DFT results

Cr₂MnGe (P2₁/m, No. 11) was studied in DFT-r2SCAN (remark: the magnetic order is undecided), where its maximum local magnetic moment equals 3.70 μ_B, its magnetisation μ_0M equals 0.00 T and its magnitude of the spin polarization at the Fermi level equals 0.00 %. Within DFT-PBEsol, Co7Ni3 (Amm2) is found to have a maximum local magnetic moment of 1.71 μ_B, a magnetisation μ_0M of 1.50 T, a magnitude of the spin polarization at the Fermi level of 71 % and a lowest energy among non-FM spin configurations, referenced to FM of 45 meV per magnetic atom. Within DFT-r2SCAN, V₄CrRh (Cm, No. 8) is found to have a maximum local magnetic moment of 1.37 μ_B, a magnetisation μ_0M of 0.00 T, a magnitude of the spin polarization at the Fermi level of 0.00 % and a lowest energy among non-FM spin configurations, referenced to FM of -6 meV per magnetic atom. AgSiF₆ (P-1, No. 2) was studied in DFT-r2SCAN (remark: the magnetic order is undecided), where its maximum local magnetic moment equals 0.62 μ_B and its magnetisation μ_0M equals 0.12 T. Within r2SCAN+U+rVV10, CuSe₂O₆ (Cc, No. 9) (remark: the magnetic order is undecided) is found to have a maximum local magnetic moment of 0.73 μ_B, a magnetisation μ_0M of 0.09 T and a lowest energy among non-FM spin configurations, referenced to FM of 0.0 meV per magnetic atom. Within DFT-r2SCAN, YScSi (I4/mmm, No. 139) is found to have a maximum local magnetic moment of 0.22 μ_B, a magnetisation μ_0M of 0.14 T, a magnitude of the spin polarization at the Fermi level of 44 % and a lowest energy among non-FM spin configurations, referenced to FM of 10 meV per magnetic atom. Within r2SCAN+rVV10, vanadium(IV) telluride (VTe₂) (P-3m1, No. 164) is found to have a maximum local magnetic moment of 1.57 μ_B, a magnetisation μ_0M of 0.00 T, a magnitude of the spin polarization at the Fermi level of 0.00 % and a lowest energy among non-FM spin configurations, referenced to FM of -6 meV per magnetic atom. Within DFT-r2SCAN, AlTi2Nb26S48 (P-31m) (remark: the magnetic order is undecided) is found to have a maximum local magnetic moment of 0.90 μ_B, a magnetisation μ_0M of 0.01 T, a magnitude of the spin polarization at the Fermi level of 22 % and a lowest energy among non-FM spin configurations, referenced to FM of 0.0 meV per magnetic atom. Within DFT-r2SCAN, Pd₂VO₆ (P4₂/mnm, No. 136) is found to have a maximum local magnetic moment of 0.57 μ_B, a magnetisation μ_0M of 0.00 T and a lowest energy among non-FM spin configurations, referenced to FM of -22 meV per magnetic atom. Fe₁₀AlB₃ (Fm-3m, No. 225) was studied in DFT-r2SCAN, where its maximum local magnetic moment equals 2.58 μ_B, its magnetisation μ_0M equals 1.81 T, its magnitude of the spin polarization at the Fermi level equals 30 % and its lowest energy among non-FM spin configurations, referenced to FM equals 181 meV per magnetic atom. Mn₅Ga₂Si (Cmcm, No. 63) was studied in DFT-r2SCAN (remark: the magnetic order is undecided), where its maximum local magnetic moment equals 3.64 μ_B, its magnetisation μ_0M equals 0.00 T, its magnitude of the spin polarization at the Fermi level equals 0.00 % and its lowest energy among non-FM spin configurations, referenced to FM equals -3 meV per magnetic atom. Y₁₆CoW₇O₄₈ (P1, No. 1) was studied in r2SCAN0 (remark: the magnetic order is undecided), where its maximum local magnetic moment equals 0.80 μ_B and its magnetisation μ_0M equals 0.04 T. Within DFT-r2SCAN, Na₄HgNiO₃ (P4/mmm, No. 123) is found to have a maximum local magnetic moment of 1.37 μ_B, a magnetisation μ_0M of 0.00 T and a lowest energy among non-FM spin configurations, referenced to FM of -9 meV per magnetic atom. Within DFT-r2SCAN, Co₂Ni₄Si₃ (Amm2, No. 38) is found to have a maximum local magnetic moment of 1.10 μ_B, a magnetisation μ_0M of 0.00 T, a magnitude of the spin polarization at the Fermi level of 0.00 % and a lowest energy among non-FM spin configurations, referenced to FM of -28 meV per magnetic atom. Sc₂Fe₃Co (R-3m, No. 166) was studied in DFT-r2SCAN, where its maximum local magnetic moment equals 2.62 μ_B, its magnetisation μ_0M equals 0.91 T, its magnitude of the spin polarization at the Fermi level equals 19 % and its lowest energy among non-FM spin configurations, referenced to FM equals 202 meV per magnetic atom. Within DFT-r2SCAN, Cs6RbP (C2/c) (remark: the magnetic order is undecided) is found to have a maximum local magnetic moment of 0.04 μ_B, a magnetisation μ_0M of 0.01 T and a magnitude of the spin polarization at the Fermi level of 15 %. Within r2SCAN+U, CrGe₂O₆ (Fdd2, No. 43) (remark: the magnetic order is undecided) is found to have a maximum local magnetic moment of 1.78 μ_B, a magnetisation μ_0M of 0.28 T and a lowest energy among non-FM spin configurations, referenced to FM of 0.0 meV per magnetic atom. Mn₁₇Fe₁₂ (I-43m, No. 217) was studied in DFT-r2SCAN, where its maximum local magnetic moment equals 3.74 μ_B, its magnetisation μ_0M equals 0.18 T and its magnitude of the spin polarization at the Fermi level equals 5 %. Within r2SCAN+rVV10, CuMnInSe3 (P-4) is found to have a maximum local magnetic moment of 4.21 μ_B, a magnetisation μ_0M of 0.00 T and a lowest energy among non-FM spin configurations, referenced to FM of -82 meV per magnetic atom. Within r2SCAN+U, vanadium(II) oxide (VO) (P2₁2₁2, No. 18) is found to have a maximum local magnetic moment of 1.98 μ_B and a magnetisation μ_0M of 0.00 T. Bi₈IrO₁₅ (P1, No. 1) was studied in DFT-r2SCAN, where its maximum local magnetic moment equals 0.94 μ_B, its magnetisation μ_0M equals 0.00 T and its lowest energy among non-FM spin configurations, referenced to FM equals -22 meV per magnetic atom. Within r2SCAN+U, RbFeIO₆ (P312, No. 149) (remark: the magnetic order is undecided) is found to have a maximum local magnetic moment of 3.43 μ_B, a magnetisation μ_0M of 0.32 T and a lowest energy among non-FM spin configurations, referenced to FM of 1 meV per magnetic atom. Ti₃Mo₂Si₃ (Amm2, No. 38) was studied in r2SCAN+rVV10 (remark: the magnetic order is undecided), where its maximum local magnetic moment equals 0.13 μ_B, its magnetisation μ_0M equals 0.04 T and its magnitude of the spin polarization at the Fermi level equals 3 %. Within DFT-r2SCAN, Y₁₅MoPt₁₆P₁₆ (Fmm2, No. 42) is found to have a maximum local magnetic moment of 1.89 μ_B, a magnetisation μ_0M of 0.00 T, a magnitude of the spin polarization at the Fermi level of 0.00 % and a lowest energy among non-FM spin configurations, referenced to FM of -12 meV per magnetic atom. FeCoNi₃ (P4/mmm, No. 123) was studied in DFT-r2SCAN, where its maximum local magnetic moment equals 3.17 μ_B, its magnetisation μ_0M equals 1.51 T, its magnitude of the spin polarization at the Fermi level equals 52 % and its lowest energy among non-FM spin configurations, referenced to FM equals 19 meV per magnetic atom. Within DFT-r2SCAN, Y₆O (Pnma, No. 62) is found to have a maximum local magnetic moment of 0.16 μ_B, a magnetisation μ_0M of 0.00 T, a magnitude of the spin polarization at the Fermi level of 0.00 % and a lowest energy among non-FM spin configurations, referenced to FM of -20 meV per magnetic atom. BaNi₂SiO₆ (P2₁/m, No. 11) was studied in r2SCAN+U (remark: the magnetic order is undecided), where its maximum local magnetic moment equals 1.63 μ_B, its magnetisation μ_0M equals 0.09 T and its lowest energy among non-FM spin configurations, referenced to FM equals -35 meV per magnetic atom. Within r2SCAN+U, sodium nickel dioxide (NaNiO₂) (C2/c, No. 15) is found to have a maximum local magnetic moment of 1.03 μ_B, a magnetisation μ_0M of 0.00 T and a lowest energy among non-FM spin configurations, referenced to FM of -3.3 meV per magnetic atom. When NaNiO2 (monoclinic Jahn-Teller distorted layered structure, C2/m) is measured, the ordered moment is 1 μB (powder, for Ni, neutron diffraction). Within DFT-HSE06, Ca₅MnO₆ (C2/m, No. 12) is found to have a maximum local magnetic moment of 4.37 μ_B, a magnetisation μ_0M of 0.00 T and a lowest energy among non-FM spin configurations, referenced to FM of -5 meV per magnetic atom. Fe3Pt (P-6m2) was studied in DFT-r2SCAN, where its maximum local magnetic moment equals 3.06 μ_B, its magnetisation μ_0M equals 0.00 T, its magnitude of the spin polarization at the Fermi level equals 0.00 % and its lowest energy among non-FM spin configurations, referenced to FM equals -4.3 meV per magnetic atom. As measured, Fe3Pt (Cu3Au (L1_2) type, ordered, Pm-3m) has a saturation moment per atom of 2.2 μB (extrapolated to 0 K, magnetization). As measured, Fe3Pt (ordered fcc, Pm-3m) has an ordered moment of 2.7 μB (for Fe). Within r2SCAN+U, α-dicobalt diphosphate (P2₁/c, No. 14) is found to have a maximum local magnetic moment of 2.65 μ_B, a magnetisation μ_0M of 0.00 T and a lowest energy among non-FM spin configurations, referenced to FM of -3 meV per magnetic atom. Within DFT-r2SCAN, NiPd₆Cu₇ (R-3, No. 148) (remark: the magnetic order is undecided) is found to have a maximum local magnetic moment of 0.82 μ_B, a magnetisation μ_0M of 0.06 T, a magnitude of the spin polarization at the Fermi level of 48 % and a lowest energy among non-FM spin configurations, referenced to FM of 4 meV per magnetic atom.